Computed values

RbRhSe2 [R3m] was studied in SCAN, where its average volume per atom equals 24.0 Å3/atom.
B1 aluminum nitride (-1% uniaxial strain along [110]) was studied in LDA, where its average volume per atom equals 8.0 Å3/atom. As measured, unstrained AlN (P63mc) has a volume of 10.43 Å³/atom (diffraction).
AuCd-type MoPt was studied in vdW-DF3-opt2, where its average volume per atom equals 15.1 Å3/atom.
Within HISS, ordered Hf0.5Zr1.5Pd [P4mm] is found to have an average volume per atom of 19.9 Å3/atom.
Within LDA, Rb3ScF6 (rubidium hexafluoroscandate) [Fm-3m] is found to have an average volume per atom of 18.3 Å3/atom.
Within r2SCAN+rVV10, ordered Rb0.5K0.5TlI2 [P2/m] is found to have an average volume per atom of 44.1 Å3/atom.
HgGeS [P3m1] (-2.4% biaxial strain in the (0001) plane) was studied in LDA, where its average volume per atom equals 22.5 Å3/atom.
Within r²SCAN, Y4AuGa3 [Pmm2] is found to have an average volume per atom of 24.0 Å3/atom.
BaV2O6·H2O [P212121] was studied in r2SCAN, at 300 K with vibrations, where its average volume per atom equals 13.8 Å3/atom.
Au12Zn3Cu [Im-3m] (+1.2% biaxial strain in the (001) plane) was studied in PET-OMAD-S (machine-learned potential), where its average volume per atom equals 16.1 Å3/atom.
Within r2SCAN+D3, Tl3VS4 (thallium vanadium sulfide) [I-43m] is found to have an average volume per atom of 26.5 Å3/atom. Experimentally, it has a volume of 26.41 Å³/atom (diffraction).
Within r²SCAN, Mn3Ni [I4/mmm] is found to have an average volume per atom of 12.9 Å3/atom.
Within r²SCAN, ordered Pd3In0.5Ga0.5 [P4/mmm] is found to have an average volume per atom of 15.3 Å3/atom.
Within r²SCAN, Mo2As2P [Amm2] is found to have an average volume per atom of 17.0 Å3/atom.
Within optB88-vdW, FeSn2 [P4/mmm] is found to have an average volume per atom of 21.3 Å3/atom. In experiments on FeSn2 (I4/mcm), the volume is 18.97 Å³/atom (diffraction).
ThCoBi [F-43m] was studied in r²SCAN, where its average volume per atom equals 23.9 Å3/atom.
Within r²SCAN, ordered Ga0.5Al0.5P0.5As0.5 [R3m] is found to have an average volume per atom of 21.6 Å3/atom.
Within r²SCAN, Ba2SrAl2Sn2 [Immm] is found to have an average volume per atom of 34.7 Å3/atom.
Within r2SCAN+rVV10, Na2CaCeSe4 [P2/m] is found to have an average volume per atom of 25.9 Å3/atom.
Within GGA-PBEsol, rutile iridium oxide (-1% uniaxial strain along [110]) is found to have an average volume per atom of 10.4 Å3/atom. As measured, unstrained IrO2 (P42/mnm) has a volume of 10.68 Å³/atom (diffraction).
Within r2SCAN+rVV10, VSnAs2 [P21] is found to have an average volume per atom of 20.6 Å3/atom.
Within GFN1-xTB (tight binding), ScAl4As5 [I-4] is found to have an average volume per atom of 20.8 Å3/atom.
Tl2AcOs3O12 [R-3m] was studied in r²SCAN, where its average volume per atom equals 14.2 Å3/atom.
Mg5PdAl [P4/mmm] was studied in r²SCAN, where its average volume per atom equals 20.4 Å3/atom.